Formula & Space group & Case & Theory & Result & experiment \\
\hline
Nb$_{2}$Sn$_{5}$ & C2/m & - & r²SCAN+rVV10 & volumetric mass density 8.07 g/cc; energy relative to competing phases 51 meV per atom; crystal binding energy relative to isolated atoms 4.50 eV per atom; electronic density of states at the Fermi level N(E$_{F}$) 0.55 per eV per atom & - \\
rock-salt CsCl & Fm-3m & - & PET-OMAD-S (machine-learned potential) & Voigt–Reuss–Hill shear modulus 6.56 GPa; Young's modulus E in the Hill approximation 17.12 GPa; energy relative to the CsCl-type phase -12.99 meV per atom; isotropic Poisson ratio (VRH) 0.304; longitudinal wave velocity of the polycrystalline aggregate 2.612 km/s; transverse acoustic velocity v$_{T}$ in polycrystalline form 1.385 km/s & CsCl (CsCl structure, Pm-3m): longitudinal speed of sound = 2.839 km/s (polycrystal, derived from elastic constants and density, VRH average), transverse speed of sound = 1.585 km/s (polycrystal, derived from elastic constants and density, VRH average); CsCl (CsCl type, Pm-3m): shear modulus = 10.14 GPa (286 K, Hill average from single-crystal constants, ultrasonic pulse), Poisson's ratio = 0.266 (298 K, Hill average from single-crystal constants, ultrasonic pulse); CsCl (cubic, Pm-3m): Young's modulus = 25 GPa (polycrystal, 293 K) \\
KRu$_{2}$Ge$_{2}$ & Fddd & - & DFT-r2SCAN & volumetric mass density 6.09 g/cc; energy relative to competing phases 84 meV per atom; crystal binding energy relative to isolated atoms 4.38 eV per atom; electronic density of states at the Fermi level N(E$_{F}$) 0.45 per eV per atom & - \\
rock salt lead selenide & Fm$\bar{3}$m & - & DFT-HSE06 & calculated electronic band gap 0.71 eV & band gap = 0.27 eV (cubic, 300 K) \\
PtSb & P6$_{3}$/mmc & constrained to the NiSb lattice & DFT-PBEsol & ab-plane ρ × λ 10.49 10⁻¹⁶ Ω m²; ρ$_{0}$ × λ (∥ c) 10.58 10⁻¹⁶ Ω m² & - \\
NbNi$_{5}$I$_{2}$ & I4/mmm & - & r²SCAN+rVV10 & volumetric mass density 7.59 g/cc; crystal binding energy relative to isolated atoms 4.37 eV per atom; electronic density of states at the Fermi level N(E$_{F}$) 0.501 per eV per atom & - \\
zinc blende silicon carbide & - & uniaxially strained by +4.5% along [111] & DFT-PBEsol & compression modulus 189 GPa & unstrained SiC (β, F-43m): bulk modulus = 220 GPa \\
RbNaHfF6 & F-43m & - & DFT-r2SCAN & centroid of the occupied Rb p-projected density of states -6.45 eV & - \\
cubic Rb$_{2}$KFeF$_{6}$ & - & - & DFT-PBE & formation energy -2.61 eV per atom & - \\
Bi4SeS5 & Pm & sheet, 3 layers & PBE+D3(BJ) & energy of cleavage 0.37 J m⁻² & - \\
Ba$_{3}$Ga$_{2}$O$_{5}$Cl$_{2}$ & I2$_{1}$3 & - & DFT-r2SCAN & volume per atom 20.4 Å^3/atom & - \\
Hf$_{2}$Ru$_{3}$Si & P6$_{3}$/mmc & - & DFT-r2SCAN & formation energy -0.66 eV per atom & - \\
FeB-type manganese monoboride & - & - & DFT (LDA) & TDDFT reflectance at 58.4 nm 32.6 %; TDDFT reflectance at 30.4 nm 0.95 %; absorption length at 58.4 nm (TDDFT) 6.1 nm; absorption length at 30.4 nm (TDDFT) 27.4 nm & - \\
HfNiGe & F$\bar{4}$3m & - & DFT (LDA) & calculated minimum direct band gap 1.178 eV & - \\
CuSnO2 & P4mm & sheet, 1 layer & rev-vdW-DF2 & energy of cleavage 0.25 J m⁻² & - \\
Cs$_{4}$(N$_{3}$)$_{3}$Br & Im$\bar{3}$ & - & DFT-HSE06 & calculated direct gap E$_{g}$^dir 5.26 eV & - \\
NaAgF$_{4}$ & C2/m & - & G0W0 with spin-orbit coupling & calculated electronic band gap 5.08 eV & - \\
Ba$_{3}$In$_{2}$O$_{5}$Cl$_{2}$ & I4/mmm & - & r²SCANh & calculated direct gap E$_{g}$^dir 3.83 eV; volumetric mass density 5.83 g/cc; energy relative to competing phases -5 meV per atom & - \\
Na2Sr2Hg & I4/mmm & - & DFT-r2SCAN & smallest eigenvalue of the plasma frequency tensor 3.32 eV; total solar absorptance of a smooth, flat surface 25 %; Q$_{LSP}$ (−ε′/ε″) at 633 nm 2.34; R at 633 nm 79 %; daylight transmittance at a film thickness of 10 nm 65 %; ΔR between polarizations at 633 nm 2 points & - \\
copper(I) vanadate & I$\bar{4}$2m & temperature: 900, doping: 19 & a constant relaxation time in r²SCAN & thermoelectric power from the band structure alone for 10¹⁹ electrons/cm³ at 900 K -378 μV/K; Seebeck coefficient at 900 K and a hole concentration of 10¹⁹ cm⁻³ in the constant relaxation time approximation 652 μV/K & - \\
CaAlB$_{4}$ & P6/mmm & - & r²SCAN, from the optical spectrum & plasma frequency of the conduction electrons 4.73 eV & - \\
Y$_{2}$MgGa$_{2}$ & P4/mbm & - & DFT-r2SCAN & volumetric mass density 4.86 g/cc; energy relative to competing phases 18 meV per atom; crystal binding energy relative to isolated atoms 3.76 eV per atom; electronic density of states at the Fermi level N(E$_{F}$) 0.58 per eV per atom & - \\
CaGdAgS3 & C2/m & - & r²SCAN+rVV10 & ferromagnetic stabilization energy relative to the lowest competing magnetic order -2 meV per magnetic atom & - \\
BaLaCd2Ge2 & P-3m1 & - & DFT-r2SCAN & current spin polarization P (majority minus minority) 12 % & - \\
ordered In$_{0.5}$Ga$_{0.5}$Se & - & ultrathin sheet, bilayer, parallel stacking, Se above a hollow site & DFT (LDA) & interlayer binding energy of the bilayer 0.155 J m⁻² & - \\
BaAg$_{2}$S$_{2}$ & P$\bar{3}$m1 & - & r²SCAN+rVV10, with polar phonons by Feynman's polaron & Fröhlich polaron mass for electrons 0.241 mₑ; Fröhlich polaron mass for holes 0.935 mₑ & - \\
WMoBSi & P3m1 & on the lattice of WMoCSi & DFT-PBEsol & ab-plane ρ × λ 9.247 10⁻¹⁶ Ω m²; ρ$_{0}$ × λ (∥ c) 6.256 10⁻¹⁶ Ω m² & - \\
orthorhombic potassium calcium fluoride & Pnma & - & DFT-HSE06 & calculated direct gap E$_{g}$^dir 9.09 eV & band gap = 10.86 eV \\
demicheleite-(I) (bismuth sulfoiodide) & - & start: r²SCAN & G₀W₀@r²SCAN & minimum direct gap from r²SCAN-based G₀W₀ 2.71 eV; energy difference between the lowest direct and fundamental quasiparticle gaps (G₀W₀, r²SCAN starting point) 0.02 eV & smallest direct gap = 1.63 eV (room-temperature photoluminescence peak) \\
Nb$_{2}$SnO$_{6}$ & P$\bar{3}$m1 & - & DFT-r2SCAN & directional harmonic mean hole mass ⟨1/m$_{h}$*⟩⁻¹ 1.608 mₑ & - \\
YGa$_{2}$ & P6/mmm & - & DFT (LDA) & volume per atom 19.6 Å^3/atom & volume = 21.05 Å³/atom (diffraction) \\
AlBNAs & R3m & +0.8% isotropic strain within the (10$\bar{1}$0) plane & DFT-r2SCAN & strain energy per atom 1.824 meV per atom; mean in-plane stress σ$_{∥}$ (positive = tensile) 3.011 GPa & - \\